Computed values

| Crystal | Space group | System | Method | Remark | Result | expt. |
|---|---|---|---|---|---|---|
| HfVAu4 | P4/mmm | (101) surface, 6.4 Å film | PBEsol+DMFT | - | electronic heat capacity coefficient 13.560 mJ/(mol K²) | - |
| Ni2La3Si7 | No. 65 | - | r2SCAN | - | E above hull 136 meV atom⁻¹; crystal binding energy relative to isolated atoms 5.08 eV per atom; density of states at the Fermi energy 0.31 per eV per atom; bare Sommerfeld coefficient 8.9 mJ/(mol K²); mass per unit volume 5.43 g/cc | - |
| Cs3CrSe2S2 | Fmm2 | - | r²SCAN+rVV10 | - | E above hull 105 meV atom⁻¹; crystal binding energy relative to isolated atoms 3.31 eV per atom; density of states at the Fermi energy 0.38 per eV per atom; bare Sommerfeld coefficient 7.20 mJ/(mol K²); mass per unit volume 3.87 g/cc | - |
| Zr3SrN4 | No. 166 | - | r2SCAN | - | E above hull 8 meV atom⁻¹; crystal binding energy relative to isolated atoms 6.51 eV per atom; density of states at the Fermi energy 0.21 per eV per atom; bare Sommerfeld coefficient 4.00 mJ/(mol K²); mass per unit volume 6.55 g/cc | - |
| filled skutterudite Fe4LaSb12 | - | - | r2SCAN | - | E above hull 46 meV atom⁻¹; crystal binding energy relative to isolated atoms 3.26 eV per atom; density of states at the Fermi energy 0.23 per eV per atom; bare Sommerfeld coefficient 9.4 mJ/(mol K²); mass per unit volume 7.84 g/cc; formation energy per atom including spin-orbit coupling -0.136 eV per atom | Sommerfeld coefficient = 122.1 mJ/(mol K²) (at low temperatures, by thermal-relaxation calorimetry, on a polycrystal) |
| CuRuYGe2 | No. 119 | - | r2SCAN | - | E above hull 95 meV atom⁻¹; crystal binding energy relative to isolated atoms 4.95 eV per atom; density of states at the Fermi energy 0.50 per eV per atom; bare Sommerfeld coefficient 5.85 mJ/(mol K²); mass per unit volume 7.73 g/cc | - |
| Fe2Cu4Al5In3 | C2 | - | PBEsol+DMFT | - | electronic heat capacity coefficient 34.40 mJ/(mol K²) | - |
| CoRh8(001) surface | No. 139 | 3.7 Å film | PBEsol+DMFT | not the ground state | electronic heat capacity coefficient 146.43 mJ/(mol K²) | - |
| NdMnGeH | P4/nmm | - | r2SCAN | - | E above hull 0.0 meV atom⁻¹; density of states at the Fermi energy 0.03 per eV per atom; bare Sommerfeld coefficient 0.28 mJ/(mol K²); mass per unit volume 6.78 g/cc; net magnetisation without the 4f contribution 0.00 μB per formula unit | - |
| IrV3N | No. 221 | on the lattice of Fe3IrN | PBEsol+DMFT | - | electronic heat capacity coefficient 10.240 mJ/(mol K²) | - |
| Mn2Ba3O8 | No. 166 | - | harmonic phonons (r²SCAN+U, with PBEsol+U's Born charges) | - | r2SCAN+U top-to-bottom frequency ratio of the first phonon gap (1 if gapless) 1.39; zero-point energy (r2SCAN+U) 59.0 meV atom⁻¹; vibrational contribution to the entropy at T = 298 K from r2SCAN with a Hubbard U correction 341 J/(mol K); phonon heat capacity at 298 K in the harmonic approximation (r2SCAN+U) 257 J/(mol K) | - |
| Ti5GeSb3 | No. 193 | - | r2SCAN | - | E above hull 0.0 meV atom⁻¹; crystal binding energy relative to isolated atoms 4.51 eV per atom; density of states at the Fermi energy 0.60 per eV per atom; bare Sommerfeld coefficient 12.69 mJ/(mol K²); mass per unit volume 6.97 g/cc; formation energy per atom including spin-orbit coupling -0.630 eV per atom | - |
| ScRhB4 | Cmmm | - | r2SCAN | - | E above hull 8 meV atom⁻¹; crystal binding energy relative to isolated atoms 6.36 eV per atom; density of states at the Fermi energy 0.19 per eV per atom; bare Sommerfeld coefficient 2.64 mJ/(mol K²); mass per unit volume 5.60 g/cc | - |
| Ca3GeSe4 | No. 25 | - | r²SCAN+rVV10 | - | vibrational entropy at 50 K 34.4 J/(mol K); vibrational entropy at 100 K 108.0 J/(mol K); vibrational entropy at 200 K 220.8 J/(mol K); vibrational entropy at 298 K 295.2 J/(mol K); vibrational entropy at 600 K 432.0 J/(mol K); vibrational entropy at 1000 K 532.8 J/(mol K) | - |
| In4ZrSc3 | No. 51 | - | r2SCAN | - | E above hull 37 meV atom⁻¹; crystal binding energy relative to isolated atoms 3.91 eV per atom; density of states at the Fermi energy 0.52 per eV per atom; bare Sommerfeld coefficient 9.84 mJ/(mol K²); mass per unit volume 6.39 g/cc | - |
| B2 CoSi | - | - | PBEsol+DMFT | - | electronic heat capacity coefficient 6.614 mJ/(mol K²) | CoSi (P213): Sommerfeld coefficient = 1.3 mJ/(mol K²) |